First-principles data

Experimentally, CuHgSCl (Pbam) has a volume of 22.36 Å³/atom (diffraction). CuHgSCl in Pbam, #55 was studied in r2SCAN+rVV10, where its cell volume per atom equals 22 Å3/atom. CaGa2As2 in P6_3/mmc, #194 was studied in r²SCAN, where its cell volume per atom equals 23 Å3/atom. BiSbSTe2 in Cm, #8 was studied in rVV10, where its cell volume per atom equals 32 Å3/atom. Within r2SCAN+U+rVV10, TlSn2VCl8 in P-1 is found to have a cell volume per atom of 27 Å3/atom. Within r²SCAN, MgVRhIr in F-43m, #216 is found to have a cell volume per atom of 14 Å3/atom. Within HSE06, NbCrW4CN5 in Pm, #6 is found to have a cell volume per atom of 10 Å3/atom. BaCa2Sn in Cmcm, #63 (+1.6% biaxial strain in the (001) plane) was studied in r2SCAN+D3(BJ)-ATM+SOC, where its cell volume per atom equals 39 Å3/atom. Within r²SCAN, FePd5Si3 in Amm2, #38 is found to have a cell volume per atom of 14 Å3/atom.